DFT results

r²SCAN+rVV10 gives ordered Mg$_{0.25}$Hg$_{0.5}$Zn$_{0.25}$S [I-42m] a calculated minimum direct band gap of 1.22 eV.
DFT-HSE06 predicts that TbCmV$_{2}$O$_{8}$ [I-4m2] (remark: 4f levels left out) has a calculated minimum direct band gap of 4.04 eV and a calculated band gap with SOC of 3.40 eV.
r²SCAN+rVV10 predicts that KGdTe$_{4}$ [P4/nbm] has a calculated minimum direct band gap of 0.62 eV and a calculated band gap with SOC of 0.40 eV.
DFT-HSE06 predicts that gadolinium disilicate [P4$_{1}$2$_{1}$2] has a calculated minimum direct band gap of 6.74 eV.
r²SCAN+U predicts that Ni$_{6}$FeO$_{7}$ [P6$_{3}$/mmc] has a calculated minimum direct band gap of 1.51 eV.
r²SCAN+rVV10 gives SrAuScTe$_{3}$ [Pnma] a calculated minimum direct band gap of 0.58 eV and a calculated band gap with SOC of 0.43 eV.
DFT-HSE06 gives ordered BeSe$_{0.5}$S$_{0.5}$ [P-4m2] a calculated minimum direct band gap of 3.61 eV, a calculated band gap with SOC of 3.26 eV, a D$_{calc}$ of 3.43 g/cc and an energy relative to competing phases of 16 meV per atom.
r²SCANh gives PrLuSe3 [Cmcm] (on the r2SCAN+rVV10 structure) (remark: 4f levels left out) a calculated minimum direct band gap of 1.69 eV.
DFT-HSE06 predicts that Ba3BiO6 [R-3] has a calculated minimum direct band gap of 0.41 eV.
DFT-HSE06 gives CsAuCl$_{2}$ [P6$_{3}$/mmc] a calculated minimum direct band gap of 4.98 eV, a calculated band gap with SOC of 4.73 eV and a calculated minimum direct band gap with spin-orbit coupling of 4.73 eV.
HSEsol predicts that Be$_{4}$Ge$_{5}$As$_{6}$Te [F-43m] has a calculated minimum direct band gap of 0.87 eV, a D$_{calc}$ of 5.07 g/cc and an energy relative to competing phases of 14 meV per atom.
DFT-HSE06 gives beta-silver aluminium oxide a calculated minimum direct band gap of 2.64 eV and a calculated band gap with SOC of 2.35 eV. Experiment gives it a band gap of 2.83 eV.
DFT-HSE06 predicts that Na2BeH4 [Pnma] has a calculated minimum direct band gap of 5.74 eV and a calculated band gap with SOC of 5.57 eV.
DFT-r2SCAN gives LaCr$_{7}$O$_{12}$ [Im-3] a calculated minimum direct band gap of 0.22 eV.
DFT-HSE06 predicts that K3Yb(BO3)2 [Pnnm] has a calculated minimum direct band gap of 4.18 eV.
DFT-HSE06 predicts that AgCuZrS$_{3}$ [Cmcm] has a calculated minimum direct band gap of 1.40 eV and a calculated band gap with SOC of 1.40 eV.